{"compound": "cubic CaAuBi", "method": "r2SCAN+rVV10", "rms vibrational amplitude of calcium along a single axis at T = 0 K [Å]": 0.052, "rms vibrational amplitude of gold along a single axis at T = 0 K [Å]": 0.038, "rms vibrational amplitude of bismuth along a single axis at T = 0 K [Å]": 0.033}
{"compound": "Y6Ge3S14", "space_group": "P3", "method": "r2SCAN", "calculated band gap [eV]": 1.5}
{"compound": "CsGa3Te8Cl12", "space_group": "Pm", "system": "start: HSE06", "method": "G₀W₀@HSE06", "lowest direct HSE06+G0W0 bandgap [eV]": 2.34, "minimum direct gap minus fundamental gap (G0W0 on HSE06) [eV]": 0.12}
{"compound": "MgMn2(BO3)2", "space_group": "R3", "method": "r2SCAN+U", "stiffness coefficient c11 [GPa]": 293, "stiffness coefficient c12 [GPa]": 117, "stiffness coefficient c13 [GPa]": 64.4, "stiffness coefficient c33 [GPa]": 181, "stiffness coefficient c44 [GPa]": 36.3, "stiffness coefficient c14 [GPa]": -21.9}
{"compound": "InGaAlP3", "space_group": "Imm2", "method": "r2SCAN", "frequency of the lowest Γ-point optical mode (negative values denote imaginary frequencies) [cm⁻¹]": 79.42, "average lattice thermal conductivity at 300 K [W/m-K]": 34.55, "κ_l,avg (300 K, no isotope scattering) [W/m-K]": 35.06}
{"compound": "Ca4SnAs4", "space_group": "P-42_1c", "method": "r2SCANh", "formation enthalpy [eV per atom]": -1.1}
{"compound": "Na3GdI6", "space_group": "C2", "method": "r2SCAN+rVV10", "valence band effective density of states N_v at 300 K [cm^-3]": 4.8e+19, "splitting between the top valence band and the next same-spin band [eV]": 0.00, "energy distance to the opposite-spin VBM [eV]": 0.08}
{"compound": "Cu2TiAl", "space_group": "P63/mmc", "method": "r2SCAN", "Cu–Cu nearest-neighbor distance [Å]": 2.45, "shortest Cu–Al bond length [Å]": 2.46, "shortest Cu–Ti bond length [Å]": 2.57}
{"compound": "Cu2MgRh4S8", "space_group": "R-3m", "method": "r2SCAN", "average Bader volume per Cu atom [Å3]": 14.6, "average Bader volume per Mg atom [Å3]": 5.4, "average Bader volume per Rh atom [Å3]": 13.9, "average Bader volume per S atom [Å3]": 19.7}
{"compound": "TlPdF5", "space_group": "P2_12_12_1", "method": "HSE06", "calculated band gap [eV]": 2.0}
{"compound": "Mg2SnSiN4", "space_group": "I-42m", "method": "EV93", "effective mass of electrons [m_0]": 0.26}
{"compound": "K3Ag3Nb2S8", "space_group": "C2/c", "method": "r2SCAN+rVV10", "ΔE_hull [meV atom⁻¹]": 0.0, "energy of cohesion [eV per atom]": 4.16, "density [g/cm3]": 3.42}
{"compound": "BaGa2GeS6", "space_group": "P1", "method": "r2SCAN", "stiffness coefficient c45 [GPa]": 3.1, "stiffness coefficient c46 [GPa]": 1.2, "stiffness coefficient c56 [GPa]": 3.5}
{"compound": "zinc blende AlAs", "system": "Pd_i migration, q=0", "method": "HSE06", "remark": "The lowest form's or the saddle's largest moves, in the smaller cell and then in HSE06, add up to over 0.8 Å, so HSE06's value is less sure", "migration barrier for 3D percolation [eV]": 0.08}
{"compound": "SnSe2", "space_group": "I4/mmm", "method": "r2SCAN+rVV10", "frequency of the lowest Γ-point optical mode (negative values denote imaginary frequencies) [cm⁻¹]": -26.64}
{"compound": "SrO", "space_group": "P6_3/mmc", "method": "HSE06", "high-frequency relative permittivity": 3.39, "optical index n": 1.84, "birefringence": 0.010, "reflectance in the transparent region below the gap": 0.088, "α_e [Å³ per formula unit]": 3.62, "experiment": "SrO (Fm-3m): electronic permittivity = 3.31 (square of refractive index), refractive index = 1.87 (at 589.3 nm, 293 K)"}
{"compound": "Li2CaAg2P2", "space_group": "R-3m", "method": "AM05", "calculated band gap [eV]": 0.0}
{"compound": "P-4m2 AlInP2(112) [zincblende (110)]/Pm-3m Ca3PN(110) junction", "method": "r2SCAN+rVV10", "ideal work of separation [J/m²]": 1.04, "shortest distance across the interface [Å]": 1.84, "interfacial dipole shift [eV]": 2.55}
{"compound": "Ni6FeIr", "space_group": "P-3m1", "method": "PBEsol", "calculated band gap [eV]": 0.0}
{"compound": "C8H20AsLiO4", "space_group": "C2/c", "method": "SevenNet-l3i5+D3(BJ) (machine-learned potential)", "remark": "without LO-TO splitting", "top zone-centre optical mode [cm⁻¹]": 3098}
{"compound": "HfZr2TiO", "space_group": "P4/mmm", "method": "r2SCAN", "orbital-resolved DOS at E_F for Hf 5d (eV⁻¹ per Hf atom)": 1.15, "orbital-resolved DOS at E_F for Zr 4d (eV⁻¹ per Zr atom)": 0.80, "orbital-resolved DOS at E_F for Ti 3d (eV⁻¹ per Ti atom)": 1.26, "orbital-resolved DOS at E_F for O 2p (eV⁻¹ per O atom)": 0.034}
{"compound": "LuNi2B2C", "space_group": "I4/mmm", "method": "r2SCAN", "unscreened plasma energy ħω_pl [eV]": 4.8, "Fermi-surface rms of the electron group velocity [×10⁶ m/s]": 0.40, "Fermi-level density of states g(E_F) summed over spin [per eV per atom]": 0.58, "EPC constant λ": 1.15, "electron–phonon transport coupling constant λ_tr": 1.10, "phonon energy at which the cumulative transport electron-phonon coupling reaches half its total [meV]": 19, "experiment": "plasma energy = 4 eV (single crystal), electron–phonon coupling constant = 1.14 (single crystal, by McMillan's formula, from Tc and the Debye temperature)"}
{"compound": "Cu2MnGeTe2S2", "space_group": "Fmm2", "method": "r2SCAN", "occupation n_3d per Cu atom": 9.8, "mean energy of the filled copper 3d states measured from the valence band edge [eV]": -2.33, "occupation n_3d per Mn atom": 5.4, "mean energy of the filled manganese 3d states measured from the valence band edge [eV]": -3.59, "occupation n_4s per Ge atom": 1.4, "mean energy of the filled germanium 4s states measured from the valence band edge [eV]": -10.18}
{"compound": "Hf4Rh7Ge6", "space_group": "Im-3m", "method": "r2SCAN", "avg. Bader charge (Hf) [e]": 1.81, "avg. Bader charge (Rh) [e]": -0.84, "avg. Bader charge (Ge) [e]": -0.22}
{"compound": "Zr2CuAl4", "space_group": "Cmcm", "method": "r2SCAN", "interband imaginary permittivity ε″ at 0.5 eV": 64, "interband imaginary permittivity ε″ at 0.75 eV": 41, "interband imaginary permittivity ε″ at 1 eV": 30, "interband imaginary permittivity ε″ at 1.25 eV": 26, "interband imaginary permittivity ε″ at 1.5 eV": 25, "interband imaginary permittivity ε″ at 2 eV": 22}
{"compound": "CoTe6O13", "space_group": "P-1", "method": "r2SCAN+U", "cobalt electric field gradient (V_zz) [×10²¹ V/m²]": 8.28, "asymmetry parameter η of the Co EFG tensor": 0.54, "magnitude of the Co quadrupole coupling constant [MHz]": 84.1, "maximum cobalt nuclear quadrupole resonance (NQR) frequency [MHz]": 17.5}
{"compound": "BaPtCl6", "space_group": "C2/c", "method": "r2SCAN+rVV10", "ΔE_hull [meV atom⁻¹]": 0.0, "energy of cohesion [eV per atom]": 3.63, "density [g/cm3]": 4.22, "formation energy with SOC [eV per atom]": -1.609, "experiment": "BaPtCl6 (phase not stated): formation enthalpy = -1181 kJ/mol (298 K)"}
{"compound": "BiSb3Te6", "space_group": "R3m", "method": "r2SCAN+rVV10", "bismuth electric field gradient (V_zz) [×10²¹ V/m²]": 4.89, "asymmetry parameter η of the Bi EFG tensor": 0.00, "magnitude of the Bi quadrupole coupling constant [MHz]": 49.9, "maximum bismuth nuclear quadrupole resonance (NQR) frequency [MHz]": 8.32}
{"compound": "Ca10(O2)(PO4)6", "space_group": "P-3", "method": "r2SCAN", "ΔE_hull [meV atom⁻¹]": 0.0, "energy of cohesion [eV per atom]": 5.83, "density [g/cm3]": 3.22}
{"compound": "VNiRuIr", "space_group": "Pmmm", "method": "r2SCAN", "shear modulus [GPa]": 163, "Young's modulus E [GPa]": 413, "negative ratio of transverse to axial strain": 0.27, "density [g/cm3]": 13.1, "bulk modulus (K) [GPa]": 296, "universal anisotropy index A^U": 0.64}
{"compound": "Fm-3m K2SiF6(110)/Pnma YF3(010) junction", "method": "r2SCAN+rVV10", "ideal work of separation [J/m²]": 0.350, "shortest distance across the interface [Å]": 2.32, "interfacial dipole shift [eV]": -0.553}
{"compound": "CuMoO3", "space_group": "C2/m", "method": "a learned potential, on a structure that the potential relaxed and DFT didn't", "V_MLIP (MLIP-relaxed geometry, not DFT-relaxed) [Å^3/atom]": 12.86, "energy of formation ΔE_f from a machine-learned interatomic potential at the geometry optimized with that potential rather than DFT [eV per atom]": -1.504, "ΔE_MLIP vs. competing phases (MLIP-relaxed, not DFT-relaxed) [meV atom⁻¹]": 63}